DFT results

DFT-r2SCAN run on Ti2TcO6 (Imm2, No. 44) finished: average volume per atom = 11.7 Å³ per atom
DFT-r2SCAN run on Chevrel-phase YMo6S8 finished: average volume per atom = 18.2 Å³ per atom
HISS run on Cd3Zn2Se4Te (Cm, No. 8), under 2 GPa pressure finished: average volume per atom = 26.3 Å³ per atom
DFT-r2SCAN run on Ga3AlAs2Sb2 (R3m) finished: average volume per atom = 25.9 Å³ per atom
r2SCAN+rVV10 run on Ca2SnS4 (P2/m, No. 10) finished: average volume per atom = 22.9 Å³ per atom
BLYP run on cubic barium zirconate (Pm-3m, No. 221), P4/mbm before relaxation finished: average volume per atom = 15.6 Å³ per atom [expt.: volume 14.73 Å³/atom (diffraction)]
DFT-r2SCAN run on Sc3Co6Si2 (Im-3m, No. 229) finished: average volume per atom = 13.7 Å³ per atom
DFT-r2SCAN run on Mn2VGe (F-43m, No. 216) finished: average volume per atom = 14.3 Å³ per atom
DFT-PBEsol run on TiNiCuAl (F-43m, No. 216) finished: average volume per atom = 12.8 Å³ per atom
DFT-r2SCAN run on Hf4Ru3Rh (Pmmm, No. 47) finished: average volume per atom = 16.9 Å³ per atom
r2SCAN+U run on Ca2FeNbO6 (R3) finished: average volume per atom = 11.9 Å³ per atom
r2SCAN+U run on InCrMo2O6 (R3) finished: average volume per atom = 11.6 Å³ per atom
DFT-HSE06 run on barium hafnium sulfide (BaHfS3) (R-3, No. 148) finished: average volume per atom = 26.7 Å³ per atom
PET-OMat-S (machine-learned potential) run on V2Co3Ni (Cmmm, No. 65), under 5 GPa pressure finished: average volume per atom = 11.0 Å³ per atom
r2SCAN+rVV10 run on Mn5AgAs2 (P4/nmm) finished: average volume per atom = 15.7 Å³ per atom
DFT-r2SCAN run on La11Pt4Ga9 (Cmmm, No. 65) finished: average volume per atom = 25.3 Å³ per atom